Simulation summary

TiZnB (P-3m1) / mBEEF / formation energy per atom -0.5 eV/atom
Ba$_5$Ti$_2$N$_6$ (P-1, triclinic) / r²SCAN / formation energy per atom -1.2 eV/atom
C$_{12}$H$_{24}$As$_2$Te$_2$ (P-1, triclinic) / PET-OMAD-S+D3(BJ) (machine-learned potential) / formation energy per atom 0.0 eV/atom
Cs$_2$KGaAs$_2$ (Ibam, orthorhombic) / r²SCAN+rVV10 / formation energy per atom -0.6 eV/atom
Sn$_2$F (Cmmm, orthorhombic), ISPIN = 1 / r²SCAN+rVV10 / formation energy per atom -1.1 eV/atom
Ta3V2Ru (P4/mmm) / r²SCAN / formation energy per atom -0.2 eV/atom
body-centered tetragonal indium / r²SCAN / formation energy per atom 0.0 eV/atom
FeHf$_2$Si$_2$ (P4/mbm, tetragonal) / PET-OMat-S (machine-learned potential) / formation energy per atom -0.7 eV/atom
Sn$_3$AsTeS (P2$_1$/m, monoclinic) / r²SCAN+rVV10 / formation energy per atom -0.2 eV/atom
Hf$_2$S$_3$Te (C2/m, monoclinic) / LDA (remark: doubtful: it includes the strain energy of another functional's geometry) / formation energy per atom -1.5 eV/atom
TbFeO3 (Pnma) / PBE+U / formation energy per atom -2.8 eV/atom; vs lab value: formation enthalpy -1384 kJ/mol (compiled experimental thermochemistry)
hexavanadium tridecaoxide (C2/m, monoclinic) / vdW-DF3-opt2 / formation energy per atom -2.5 eV/atom; vs lab value: formation enthalpy -2.4302 eV/atom
monoclinic AcCeNa2Te4 (P2/m, #10) / r²SCAN+rVV10 / formation energy per atom -1.6 eV/atom
C3H20N4Se10 (Fmm2) / LDA (remark: doubtful: it includes the strain energy of another functional's geometry) / formation energy per atom -0.2 eV/atom
MoRh$_{16}$Pt$_7$ (Cm, monoclinic) / r²SCAN / formation energy per atom -0.1 eV/atom
SrLaO (C2/m, monoclinic) / r²SCAN+rVV10 / formation energy per atom -2.0 eV/atom
Pb$_2$SnTiO$_6$ (R3m, rhombohedral) / r²SCAN / formation energy per atom -2.1 eV/atom
trigonal Al6Cu2CoIr (P3m1, #156) / LDA (remark: doubtful: it includes the strain energy of another functional's geometry) / formation energy per atom -0.5 eV/atom
AgCu$_5$ (P4/mmm, tetragonal) / HSE06 / formation energy per atom 0.0 eV/atom
HfZr$_3$N$_4$ (Pm-3m, cubic) / PBEsol / formation energy per atom -1.9 eV/atom
SrTiSb$_2$O$_8$ (C2/c, monoclinic) / PBEsol / formation energy per atom -2.0 eV/atom
Ba$_3$SrIr$_4$ (Pm, monoclinic) / optB88-vdW (remark: doubtful: it includes the strain energy of another functional's geometry) / formation energy per atom -0.3 eV/atom
CaYbAt4 (P2/m) / r²SCAN+rVV10 / formation energy per atom -1.5 eV/atom
In$_2$S$_2$Se (R-3m, rhombohedral) / rMS-RPBEl (remark: doubtful: it includes the strain energy of another functional's geometry) / formation energy per atom -0.4 eV/atom